Q: What does r2SCAN+rVV10 give for RbCu<sub>3</sub>Se<sub>2</sub> (space group C2/m, no. 12)?
A: The density is 5.99 g/cm³ and the cohesive energy is 3.62 eV atom⁻¹.

Task: estimate the r2SCAN meta-GGA result for WP (space group P-6m2, no. 187).
Answer: density 12.35 g/cm³, decomposition energy (negative if stable) -90 meV/atom, cohesive energy 6.11 eV atom⁻¹ and total DOS at the Fermi energy 0.36 per eV per atom
Experimentally, WP (MnP-type, Pnma) has a density of 12.3 g/cm³.

Q: What does r2SCAN meta-GGA give for Cu2MgGeSe4 (space group I-42m)?
A: The density is 4.96 g/cm³, the decomposition energy (negative if stable) is 18 meV/atom and the cohesive energy is 3.52 eV atom⁻¹.

Task: estimate the r2SCAN+rVV10 result for La4BiS3 (space group I4/mmm).
Answer: density 6.33 g/cm³, decomposition energy (negative if stable) 118 meV/atom, cohesive energy 5.64 eV atom⁻¹ and total DOS at the Fermi energy 0.55 per eV per atom

Task: estimate the r2SCAN meta-GGA result for Si<sub>2</sub>Se<sub>3</sub>O (space group C2, no. 5).
Answer: density 3.590 g/cm³, ⟨d<sub>NN</sub>⟩ 1.958 Å, unit-cell parameter a 10.00 Å, unit-cell parameter b 6.013 Å, cell length c 5.461 Å and conventional unit cell angle β 119.5 °

Task: estimate the r2SCAN+rVV10 result for amorphous Sb40Ge8Se52 (remark: a learned potential made the glass).
Answer: density 5.18 g/cm³

Task: estimate the r2SCAN meta-GGA result for Al3Ge (space group P2/c) (no spin).
Answer: density 3.46 g/cm³, cohesive energy 3.54 eV atom⁻¹ and total DOS at the Fermi energy 0.359 per eV per atom

Task: estimate the r2SCAN+rVV10 result for ZnRuF7 (space group P-3).
Answer: density 4.42 g/cm³, decomposition energy (negative if stable) -27 meV/atom and cohesive energy 3.81 eV atom⁻¹

Task: estimate the r2SCAN meta-GGA result for BaSrCu<sub>2</sub>Si<sub>4</sub> (space group Amm2, no. 38) (1 + 1 superlattice).
Answer: density 4.760 g/cm³, ⟨d<sub>NN</sub>⟩ 2.621 Å, unit-cell parameter a 4.096 Å, unit-cell parameter b 4.447 Å, cell length c 17.79 Å and mean bond length at the Ba site for 15-fold coordination 3.369 Å

Task: estimate the r2SCAN meta-GGA result for Ge7SiO16 (space group P2).
Answer: density 3.75 g/cm³, decomposition energy (negative if stable) 69 meV/atom and cohesive energy 5.12 eV atom⁻¹

Task: estimate the DFT (PBEsol) result for GdLa<sub>2</sub>O<sub>4</sub>Cl (space group P4/mmm, no. 123).
Answer: density 6.168 g/cm³, ⟨d<sub>NN</sub>⟩ 2.435 Å, unit-cell parameter a 3.978 Å, cell length c 9.093 Å and ⟨d<sub>NN</sub>⟩ (Gd site, 8-fold coordination) 2.421 Å

Q: What does r2SCAN meta-GGA give for Ni<sub>2</sub>Pd<sub>9</sub>Cu (space group P4/mmm, no. 123)?
A: The density is 11.1 g/cm³.

Task: estimate the r2SCAN meta-GGA result for Cu<sub>2</sub>Au<sub>4</sub>ZnIn (space group R-3m, no. 166).
Answer: density 14.2 g/cm³

Task: estimate the r2SCAN+rVV10 result for PbPaTe (space group I4/mmm, no. 139).
Answer: density 10.85 g/cm³, decomposition energy (negative if stable) -47 meV/atom and cohesive energy 4.80 eV atom⁻¹

Q: What does r2SCAN+rVV10 give for InGaAs2 (space group F-43m)?
A: The density is 5.48 g/cm³, the decomposition energy (negative if stable) is 34 meV/atom and the cohesive energy is 3.31 eV atom⁻¹.

Q: What does r2SCAN meta-GGA give for glassy Fe<sub>65</sub>B<sub>22</sub>Ni<sub>13</sub> (remark: a learned potential made the glass)?
A: The density is 7.467 g/cm³, the average coordination number is 12.09, the mean bond length is 2.447 Å and the energy of formation ΔE<sub>f</sub> is -0.003 eV atom⁻¹.

Q: What does r2SCAN+rVV10 give for AlBiV3 (space group R-3m)?
A: The density is 7.45 g/cm³, the decomposition energy (negative if stable) is 284 meV/atom, the cohesive energy is 4.15 eV atom⁻¹ and the total DOS at the Fermi energy is 0.54 per eV per atom.

Q: What does r2SCAN meta-GGA give for Ag4PbS6Si (space group Cm)?
A: The density is 5.079 g/cm³, the ⟨d<sub>NN</sub>⟩ is 2.345 Å, the unit-cell parameter a is 7.024 Å, the unit-cell parameter b is 12.07 Å, the cell length c is 6.630 Å and the conventional unit cell angle β is 92.05 °.

Q: What does r2SCAN meta-GGA give for PtSbS (space group P2<sub>1</sub>3, no. 198)?
A: The density is 9.52 g/cm³, the decomposition energy (negative if stable) is 29 meV/atom, the cohesive energy is 4.19 eV atom⁻¹ and the total DOS at the Fermi energy is 0.42 per eV per atom.

Task: estimate the r2SCAN+U result for sarcopside-type Ni<sub>3</sub>(PO<sub>4</sub>)<sub>2</sub> (space group P2<sub>1</sub>/c, no. 14).
Answer: density 4.38 g/cm³ and decomposition energy (negative if stable) -31 meV/atom

Task: estimate the r2SCAN meta-GGA result for CsSr<sub>3</sub>Nb<sub>8</sub>O<sub>16</sub> (space group P2<sub>1</sub>/m, no. 11).
Answer: density 5.87 g/cm³, decomposition energy (negative if stable) 2 meV/atom, cohesive energy 6.49 eV atom⁻¹ and total DOS at the Fermi energy 0.08 per eV per atom

Q: What does r2SCAN+rVV10 give for Bi6WO12 (space group R-3)?
A: The density is 9.37 g/cm³, the decomposition energy (negative if stable) is 15 meV/atom and the cohesive energy is 4.61 eV atom⁻¹.

Q: What does r2SCAN+U+rVV10 give for Fe<sub>9</sub>(OH)<sub>27</sub>·5H<sub>2</sub>O (space group P1, no. 1)?
A: The density is 2.86 g/cm³ and the decomposition energy (negative if stable) is 45 meV/atom.

Task: estimate the HSE06 hybrid DFT result for paraelectric LiNbO<sub>3</sub>.
Answer: density 4.669 g/cm³, ⟨d<sub>NN</sub>⟩ 1.968 Å, unit-cell parameter a 5.167 Å, cell length c 13.64 Å and ⟨d<sub>NN</sub>⟩ (Nb site, 6-fold coordination) 1.975 Å
Experiment gives it a = 5.138, c = 13.499 Å (diffraction). Experiment gives LiNbO3 (trigonal, R3c) a density of 4.64 g/cm³ (X-ray density).

Task: estimate the r2SCAN+rVV10 result for 82GeO<sub>2</sub>-13ZnO-5SiO<sub>2</sub> glass (mol%) (remark: a learned potential made the glass).
Answer: density 3.871 g/cm³, Young's modulus 48.764 GPa, average cation coordination number 4.144, mean bond length 1.786 Å and energy of formation ΔE<sub>f</sub> -1.751 eV atom⁻¹

Task: estimate the r2SCAN meta-GGA result for FeBeSi (space group I4mm, no. 107).
Answer: density 5.40 g/cm³, decomposition energy (negative if stable) 17 meV/atom and cohesive energy 4.63 eV atom⁻¹
When FeBeSi (Γ) is measured, the density is 5.13 g/cm³.

Task: estimate the DFT (PBEsol) result for Ta<sub>2</sub>Cr<sub>2</sub>C<sub>3</sub> (space group R-3m, no. 166).
Answer: density 11.29 g/cm³, decomposition energy (negative if stable) 92 meV/atom and total DOS at the Fermi energy 0.49 per eV per atom

Q: What does r2SCAN+U give for KFeP2O7 (space group P21/c)?
A: The density is 3.05 g/cm³ and the decomposition energy (negative if stable) is -42 meV/atom.

Task: estimate the r2SCAN+rVV10 result for As<sub>21</sub>Te<sub>64</sub>Se<sub>15</sub> glass.
Answer: density 5.352 g/cm³, average coordination number 2.337, mean bond length 2.680 Å and energy of formation ΔE<sub>f</sub> 0.093 eV atom⁻¹

Task: estimate the r2SCAN meta-GGA result for Ba<sub>2</sub>AgAu<sub>6</sub> (space group C2/m, no. 12).
Answer: density 11.59 g/cm³, decomposition energy (negative if stable) 24 meV/atom, cohesive energy 3.61 eV atom⁻¹ and total DOS at the Fermi energy 0.31 per eV per atom

Q: What does r2SCAN meta-GGA give for fluorite-type Al<sub>2</sub>Cu?
A: The density is 4.145 g/cm³, the ⟨d<sub>NN</sub>⟩ is 2.482 Å, the unit-cell parameter a is 5.732 Å and the shortest Cu–X distance (X any atom) is 2.482 Å.
Measurements on Al2Cu (I4/mcm) find a density of 4.35 g/cm³.

Q: What does r2SCAN meta-GGA give for Co2PdBi2 (space group I4/mmm)?
A: The density is 11.21 g/cm³, the decomposition energy (negative if stable) is 398 meV/atom, the cohesive energy is 3.35 eV atom⁻¹ and the total DOS at the Fermi energy is 0.56 per eV per atom.